DFT results

| compound | symmetry | case | theory | remark | result | experimental value |
|---|---|---|---|---|---|---|
| CaPtAuIn2 | P4/nmm | - | DFT (r2SCAN) | - | N(EF) with SOC 0.47 per eV per atom | - |
| cubic MgIrPtZn | F-43m | - | MACE-MPA-0 (machine-learned potential) | - | cell volume per atom 14.7 Å³/atom | - |
| LaMgB3O7 | Cmme | - | hybrid DFT (HSE06) | - | high-frequency dielectric constant ε∞ 3.26; refractive index n 1.81; Δn 0.037; below-gap reflectance 0.083; electronic part of the polarisability (αel) 11.3 Å³ per formula unit | - |
| trigonal La3Te2S | P-3m1 | at 2 gigapascals | DFT-LDA | - | D(E) averaged from about 0.2 eV below to about 0.2 eV above EF 0.622 states/eV per atom | - |
| P3221 SiO2(10-10) on R-3c AlF3(0001), fit 3 | - | - | r²SCAN+rVV10 | - | shortest interfacial contact distance 1.64 Å | - |
| triclinic C22H38N2O6S2 | P-1 | - | r²SCAN+rVV10 | - | electron effective mass along a direction 5° from [100] 5.1 m0; me* at 17° from the (010) plane normal 19 m0 | - |
| monoclinic K2LaNpS4 | P2/m | - | r²SCAN+rVV10 shifted to the HSE06 gap | - | theoretical absorption onset relative to the band gap 0.31 eV; direct-transition absorption onset at α = 10 × 10⁴ cm⁻¹ 2.53 eV; α_direct at λ = 589 nm 0.53 per μm; limiting efficiency of a 0.5-micrometre-thick solar cell based on the direct absorption spectrum 17.6 % | - |
| monoclinic Tl4TeBrF | P21/m | - | r²SCAN+rVV10 | - | formation enthalpy -0.92 eV per atom | - |
| Hg2As3P | Pc | - | DFT (r2SCAN) | - | theoretical energy band gap 0.73 eV | - |
| wurtzite zinc monosulfide | P63mc | shear strain of +2.25% between the [1-100] and [0001] directions | DFT (r2SCAN) | without LO-TO splitting | highest Γ-point phonon frequency 339 cm-1 | unstrained ZnS (F-43m): highest zone-centre phonon = 276.9 cm⁻¹ (inelastic neutron scattering at room temperature) |
| tetragonal Ba2Ca2Sb2S | I4/mmm | - | r²SCAN+rVV10 | - | hole effective mass mh* in the (001) plane 0.60 m0; m*h,∥c 0.43 m0 | - |
| orthorhombic LaTh3N4 | Cmmm | - | DFT (r2SCAN) | - | N(EF) with SOC 0.37 per eV per atom | - |
| rhombohedral ordered Hf0.5Zr0.25Ti0.25N(11-20) surface | R-3m | 7.9 Å thick layer | rev-vdW-DF2 | - | electron work function 3.51 eV | - |
| rutile iron difluoride | P42/mnm | - | hybrid DFT (HSE06) | - | largest unsigned sphere-projected magnetic moment among iron sites 3.46 Bohr magnetons | ordered moment = 4.05 μB (rutile, powder, for Fe, neutron diffraction) |
| Zr4PN2 | Cmcm | - | DFT (r2SCAN) | - | avg. Bader charge (Zr) 1.50 e; avg. Bader charge (P) -2.00 e; avg. Bader charge (N) -1.96 e | - |
| amorphous Ti30Nb27Zr24Si19 oxide | - | - | r²SCAN+rVV10 | a learned potential made the glass | electronic dielectric constant 4.43; total static dielectric constant 19.8 | - |
| orthorhombic CaGe3S4 | Cmcm | - | DFT (r2SCAN) | - | ∂Eg/∂p -87.5 meV/GPa; theoretical band gap volume deformation potential 3.18 eV; theoretical derivative of the smallest direct gap with respect to ln V 3.18 eV; hydrostatic bulk modulus 36.4 GPa | - |
| monoclinic Sr4GaBi | C2/c | - | DFT (r2SCAN) | - | N(EF) with SOC 0.21 per eV per atom | - |
| GaAlSe3 | Cc | - | r²SCAN+rVV10 | - | abs(CQ) for Al 6.61 MHz; highest pure quadrupole resonance frequency of aluminum 1.96 MHz | - |
| tetragonal MgNi3Al2 | P4/mmm | - | DFT (r2SCAN) | - | principal EFG component Vzz at the Mg site -0.52 ×10²¹ V/m²; Mg-site field-gradient asymmetry parameter 0.00; abs(CQ) for Mg 2.49 MHz; highest pure quadrupole resonance frequency of magnesium 0.748 MHz; principal EFG component Vzz at the Al site 0.04 ×10²¹ V/m² | - |
| monoclinic Pd3PtBi4 | Cm | - | DFT (r2SCAN) | - | Pd 4d PDOS at EF (states/eV/Pd atom) 0.24; Pt 5d PDOS at EF (states/eV/Pt atom) 0.30; Bi 6s PDOS at EF (states/eV/Bi atom) 0.051; Bi 6p PDOS at EF (states/eV/Bi atom) 0.45 | - |
| kalsilite (KAlSiO4) | P63 | - | DFT (r2SCAN) | - | NN Si–O separation 1.62 Å; NN Al–O separation 1.74 Å; NN K–O separation 2.93 Å | - |
| monoclinic Ba6ZnRu2O12 | C2/m | calculated at 600 K | DFT (r2SCAN) | - | median phonon mean free path for heat conduction 20 nm; median vg of heat-carrying phonons 2.5 km/s; median phonon lifetime (heat-carrying modes) 6.0 ps | - |
| cubic Yb6LuScO2 | Fm-3m | - | hybrid DFT (HSE06) | - | D(E) averaged from about 0.2 eV below to about 0.2 eV above EF 0.644 states/eV per atom | - |
| orthorhombic Cu2NiSiS4 | Fmm2 | calculated at 300 K | DFT (r2SCAN) | - | size of cubic forces relative to harmonic forces in per cent for classical thermal motion 21; % of heat-carrying phonon scattering from 4ph processes 11; percentage of lattice thermal conductivity from wave-like tunnelling 2 | - |
| orthorhombic Sc5Bi2Sb2 | Cmce | - | DFT (r2SCAN) | - | Fermi-level density of states 0.44 per eV per atom | - |
| hexagonal TlBi2 | P6/mmm | - | r²SCAN+rVV10 | - | hyperbolic window width 0.00 eV; average interband dielectric loss factor ε″ over the 800–2500 nm band 35 | - |
| tetragonal ScPt2Au | P4/mmm | - | DFT (r2SCAN) | - | interband contribution to ε2 at 3 eV 17; interband contribution to ε2 at 5 eV 7.4 | - |
| monoclinic C3H15Cl3MnNO3P | P21 | - | r²SCAN+rVV10 | - | electron band mass 5.40 m0 | - |
| AuZn2AlTe4 | I-42m | - | hybrid DFT (HSE06) | - | formation enthalpy -0.51 eV per atom | - |
| tetragonal Cu2CdSiSe4 | I-42m | - | DFT (r2SCAN) | - | largest electro-optic tensor element rij 3.03 pm/V; maximum n³r 75.2 pm/V; maximum electro-optic figure of merit n³r/ε (ε along the field) 6.72 pm/V | - |
| LiCr(SeO3)2 | P3 | - | r²SCAN+U | - | theoretical energy band gap 3.14 eV | - |